compound	symmetry	case	experiment	method	remark	result
CmO2	Fm-3m	-	-	SCAN+rVV10	doubtful	average DOS within approximately ±0.4 eV of the Fermi level 0.563 states/eV per atom; spin polarization near EF 100 %
MnAu4(101) slab	I4/m	Au termination above Au and Mn	-	r2SCAN	-	local magnetic moment of the topmost Mn atoms 4.35 μB
RbKAl2Br8	R-3	-	-	r2SCAN+rVV10	-	electron effective mass in the ab plane 0.36 m_0; effective electron mass in the c direction 0.41 m_0
MgCd3O4	Pmmm	-1.5% biaxial strain in the (001) plane	-	r2SCAN	-	strain energy 4.379 meV/atom; average in-plane stress (tensile positive) -3.657 GPa
alpha-BiB3O6	C2	electrons	-	r2SCAN+SOC	-	thermoelectric power (TEP) at 900 K with doping of 1e+18 per cubic centimetre -716 μV/K; thermoelectric power (TEP) at 900 K with doping of 1e+19 per cubic centimetre -518 μV/K; thermoelectric power (TEP) at 900 K with doping of 1e+20 per cubic centimetre -323 μV/K; thermoelectric power (TEP) at 900 K with doping of 1e+21 per cubic centimetre -149 μV/K
Sn4H8N2S2	C2/c	-	-	r2SCAN+rVV10+SOC	-	atomic volume 16 Å3/atom
Sc2GeS4	Pnma	mobile electrons	-	r2SCAN+SOC	-	thermoelectric power (TEP) at 600 K with doping of 1e+18 per cubic centimetre -655 μV/K; thermoelectric power (TEP) at 600 K with doping of 1e+19 per cubic centimetre -457 μV/K; thermoelectric power (TEP) at 600 K with doping of 1e+20 per cubic centimetre -266 μV/K; thermoelectric power (TEP) at 600 K with doping of 1e+21 per cubic centimetre -104 μV/K
Cu2Al3	P-3m1	Ni substituting for Al (11-fold site), 1 in 18	-	PBEsol+DMFT	-	largest paramagnetic-state d-shell local moment at long times 0.023 μB; maximum instantaneous local moment of a d shell 0.940 μB
Bi4Ti3O12	I4/mmm	at 5 GPa	Bi4Ti3O12 (Fmmm) at ambient pressure: volume = 12.97 Å³/atom (diffraction)	r2SCAN	-	atomic volume 12 Å3/atom
Mg3Ir	P6_3/mmc	-	-	r2SCAN	-	DOS at EF with SOC 0.36 per eV per atom; cohesive energy with SOC 3.20 eV/atom
ZnGaOx glass (Zn:Ga = 74:26)	-	-	-	r2SCAN+rVV10	a learned potential made the glass	minimum thermal conductivity at room temperature (Cahill-Pohl model) 0.96 W m-1 K-1; Cahill-Pohl minimum thermal conductivity at high temperature 1.1 W m-1 K-1; speed of sound (longitudinal) 5.20 km s⁻¹; shear wave velocity 2.57 km s⁻¹
Cs2RbMg3H9	R-3m	-	-	r2SCAN+SOC	-	computed energy gap 3.4 eV